Simulation summary

crystal; space group; case; functional; cell volume per atom [Å³ per atom]; measured
tetragonal Ba2ZnSn7; P-4m2, no. 115; -; r²SCAN; 31.3; -
trigonal Mg2ZnO3; P-3m1, no. 164; -; r²SCAN; 9.4; -
wurtzite-derived Mg2PN3; -; -; vdW-DF3-opt1; 10.9; volume 10.87 Å³/atom (diffraction)
orthorhombic Ag2PdCl4; Cmce, no. 64; -; r²SCAN; 23.6; volume 23.43 Å³/atom (diffraction)
cubic Laves phase UMn2; -; -; r²SCAN; 16.3; volume 15.28 Å³/atom (diffraction)
trigonal Ti3Hf3C4; P3m1, no. 156; -; optPBE-vdW; 14.1; -
In4AlPAs4; Imm2; -; PET-OMat-S (machine-learned potential); 27.6; -
hexagonal TaZrCGe; P-6m2, no. 187; -; TM; 15.0; -
tetragonal Pd20AgAu3; I4/mmm, no. 139; uniaxially strained by +2.4% along [110]; r²SCAN; 15.4; -
triclinic Ni7Mn23O40; P-1, no. 2; -; r2SCAN+U; 10.8; -
monoclinic Ba3Te; C2/m, no. 12; -; GGA-PBEsol; 54.5; -
orthorhombic Ta4Co3Ir3Al6; Fmm2, no. 42; Fmm2-type order, 75% pairs of dissimilar atoms; GGA-PBEsol; 14.2; -
monoclinic WP2; C2/m, no. 12; biaxially strained by -1.5% in the (100) plane; GGA-PBEsol; 14.1; unstrained WP2 (C2/m): volume 14.60 Å³/atom (diffraction)
RbInO2; R-3m; -; PBEsol+D3; 15.2; -
Sc6InAs2Se3; C2/m; -; r²SCAN; 21.3; -
orthorhombic Sr3SnOSe4; Immm, no. 71; -; r²SCAN; 25.9; -
cubic PdCuAl2; Fm-3m, no. 225; -; rSCAN; 13.7; -
Cu3Au-type HfPt3; -; biaxially strained by -2.25% in the (001) plane; GGA-PBEsol; 15.5; unstrained HfPt3 (P63/mmc): volume 15.83 Å³/atom (diffraction)
CaCuAl6; P4/mmm; -; r²SCAN; 18.7; -
tetragonal PtCo3Al4; P4/mmm, no. 123; uniaxially strained by -0.75% along [110]; PET-MAD-S 1.6 (machine-learned potential); 12.0; -
orthorhombic TiNbGaAl; Pmmm, no. 47; biaxially strained by +1% in the (100) plane; GGA-PBEsol; 15.8; -
rhombohedral Sc2ZnAl3; R-3m, no. 166; biaxially strained by +0.75% in the (0001) plane; HSE; 18.0; -
monoclinic TiP2O7; Pc, no. 7; -; r2SCAN+rVV10; 13.2; -
Ba3Zn8In3; Immm; -; r²SCAN; 24.0; -